Calculated properties

| Compound | Symmetry | System | observed | Theory | Result |
|---|---|---|---|---|---|
| Cd2HgMgTe4 | Cm | - | - | HSE06 | unit-cell edge length a 15.32 Å; unit-cell parameter b 4.629 Å; lattice parameter c 8.003 Å; volumetric mass density 5.707 g/cm^3; mean NN distance 2.819 Å; lattice parameter β (conventional cell) 100.1 ° |
| AgInGa4Te8 | No. 5 | Cd_Ga (site 2 of 3), 25% Cd | - | r²SCAN | unit-cell edge length a 8.838 Å; unit-cell parameter b 12.14 Å; lattice parameter c 8.623 Å; ⟨d⟩ from the doped site to its 4 NNs 2.815 Å; volumetric strain based on volume per atom 1.877 % |
| Ir2CuAl4 | No. 166 | - | - | r²SCAN | unit-cell edge length a 4.212 Å; lattice parameter c 19.96 Å; volumetric mass density 9.027 g/cm^3; mean NN distance 2.503 Å; shortest center-to-vertex distance in the Ir coordination polyhedron 2.477 Å; distance from Ir to its farthest first-shell neighbor 2.882 Å |
| Heusler Rh2CuSn | - | - | a = 6.146 Å (L21 Heusler, powder, 298 K) | HSE06+D3 | unit-cell edge length a 6.054 Å |
| PbVO3 | P4mm | N substituting for O (1-fold site), 8.33% N | - | r²SCAN | unit-cell edge length a 3.775 Å; lattice parameter c 4.719 Å; average distance from the dopant site to its nearest neighbor 1.632 Å; volumetric strain based on volume per atom -1.603 % |
| HfPdNi2Ge2 | P4mm | - | - | r²SCAN | unit-cell edge length a 3.762 Å; lattice parameter c 6.210 Å; volumetric mass density 10.35 g/cm^3; mean NN distance 2.459 Å; shortest center-to-vertex distance in the Pd coordination polyhedron 2.546 Å; distance from Pd to its farthest first-shell neighbor 3.289 Å |
| orthorhombic tantalum(V) nitride | - | - | a = 3.893, b = 10.264, c = 10.264 Å (diffraction, on the paper's own axes) | PBE0 | unit-cell edge length a 3.867 Å; unit-cell parameter b 10.246 Å; lattice parameter c 10.277 Å |
| BaPd2Sn2 | No. 12 | +2.4% uniaxial strain along [100] | - | r²SCAN | unit-cell edge length a 11.88 Å; unit-cell parameter b 4.714 Å; lattice parameter c 4.913 Å; volumetric mass density 7.621 g/cm^3; mean NN distance 2.822 Å; shortest center-to-vertex distance in the Pd coordination polyhedron 2.673 Å |
| Cd3SSeTe | No. 186 | - | - | HSE06 | unit-cell edge length a 4.383 Å; lattice parameter c 21.49 Å; volumetric mass density 5.348 g/cm^3; mean NN distance 2.635 Å; shortest interatomic contact 2.552 Å |
| InGaSSe | R3m | -0.8% biaxial strain in the (0001) plane | - | HSE06+D3 | unit-cell edge length a 3.770 Å; lattice parameter c 49.80 Å; volumetric mass density 4.805 g/cm^3; mean NN distance 2.481 Å; shortest center-to-vertex distance in the Ga coordination polyhedron 2.387 Å; distance from Ga to its farthest first-shell neighbor 2.629 Å |
| Cu2ZnSiSe2Te2 | No. 5 | - | - | r²SCAN | unit-cell edge length a 12.78 Å; unit-cell parameter b 5.761 Å; lattice parameter c 5.737 Å; volumetric mass density 5.538 g/cm^3; mean NN distance 2.425 Å; lattice parameter β (conventional cell) 115.9 ° |
| Ba2Zn2AsSbF2 | No. 99 | Au_Zn, 1 in 8 | - | r²SCAN | unit-cell edge length a 4.322 Å; lattice parameter c 9.783 Å; ⟨d⟩ from the doped site to its 8 NNs 2.870 Å; volumetric strain based on volume per atom 0.115 % |
| Cu2HgSnTe4 | I-42m | - | a = 6.191, c = 12.263 Å (stannite, 300 K) | r²SCAN | unit-cell edge length a 6.264 Å; lattice parameter c 12.35 Å |
| CuGa2PS2 | No. 119 | +1.5% uniaxial strain along [001] | - | HSE06 | unit-cell edge length a 3.772 Å; lattice parameter c 16.50 Å; volumetric mass density 4.216 g/cm^3; mean NN distance 2.330 Å; shortest center-to-vertex distance in the S coordination polyhedron 2.325 Å; distance from S to its farthest first-shell neighbor 2.333 Å |
| Ba2ZrS4 | No. 139 | - | a = 4.854, c = 15.911 Å (single crystal, 100 K, single-crystal X-ray diffraction) | HSE06+D3 | unit-cell edge length a 4.905 Å; lattice parameter c 15.536 Å |